{"compound": "antifluorite Na2Te", "system": "at 3 GPa", "experimental value": "Na2Te (Fm-3m) at ambient pressure: volume 32.60 Å³/atom (diffraction)", "method": "LDA", "volume per atom [Å3/atom]": 27.2}
{"compound": "CsMoP2Se7", "space_group": "C2, no. 5", "method": "r²SCAN", "largest atom-resolved magnetic moment [μB]": 2.02, "volume magnetization μ_0M [T]": 0.00, "energy change from FM to the most stable non-FM ordering [meV per magnetic atom]": -28}
{"compound": "HfSiC2", "space_group": "P3m1, no. 156", "system": "(0001) in-plane biaxial strain of +1.6%, no out-of-plane cell relaxation", "method": "optB88-vdW", "conduction-band effective mass [mₑ]": 0.37}
{"compound": "WC-type VN", "space_group": "P-6m2, no. 187", "method": "PET-OMAD-S (machine-learned potential)", "remark": "without LO-TO splitting", "highest Γ-point phonon frequency [cm^-1]": 603}
{"compound": "15R-SiC", "system": "+0.5% equibiaxial strain in (0001)", "experimental value": "unstrained SiC (15R, R3m): electron mass 1 m_e", "method": "AM05", "conduction-band effective mass [mₑ]": 0.34}
{"compound": "BaTa2O3(AsO4)2", "space_group": "R-3m, no. 166", "method": "r²SCAN", "density [g/cm^3]": 5.51, "cohesive energy [eV/atom]": 5.87}
{"compound": "CsYTe2", "space_group": "R-3m, no. 166", "method": "GGA-PBEsol", "density [g/cm^3]": 5.246, "average nearest-neighbor distance ⟨d_NN⟩ [Å]": 3.241, "unit cell dimension a [Å]": 4.461, "c [Å]": 26.29, "average distance from the Cs site to its 6 nearest neighbors [Å]": 3.728}
{"compound": "AlGeSbO6", "space_group": "P312", "method": "r2SCAN, harmonic", "min ω_opt(Γ) (r2SCAN, < 0 if imaginary) [cm^-1]": 216, "highest optical phonon frequency at the Gamma point calculated with r2SCAN without LO/TO splitting [cm^-1]": 766, "lowest cell-doubling phonon frequency (r2SCAN, negative if imaginary) [cm^-1]": 129, "most negative vibrational frequency with the r2SCAN meta-GGA (0 if all frequencies are real) [cm^-1]": 0, "upper limit of the r2SCAN phonon spectrum [cm^-1]": 812, "average phonon frequency (r2SCAN) [cm^-1]": 458}
{"compound": "Li4UO5", "space_group": "I4/m", "system": "element: O", "method": "r2SCAN, initial state alone", "average O 1s binding energy in the initial-state approximation [eV]": 526.67, "initial-state ΔE_B of O 1s (max − min over sites) [eV]": 0.14}
{"compound": "AgAuSn", "space_group": "I4/mmm", "method": "GGA-PBEsol", "remark": "without LO-TO splitting", "highest Γ-point phonon frequency [cm^-1]": 149}
{"compound": "NaCr2O5", "space_group": "C2/c, no. 15", "method": "r2SCAN+U", "density [g/cm^3]": 3.70, "energy above the convex hull of competing phases [meV/atom]": 73, "D(E_F) [per eV per atom]": 0.27}
{"compound": "Na6SnSb", "space_group": "P3m1, no. 156", "method": "r2SCAN, from the Fermi surface", "directionally averaged Drude plasma energy [eV]": 2.00}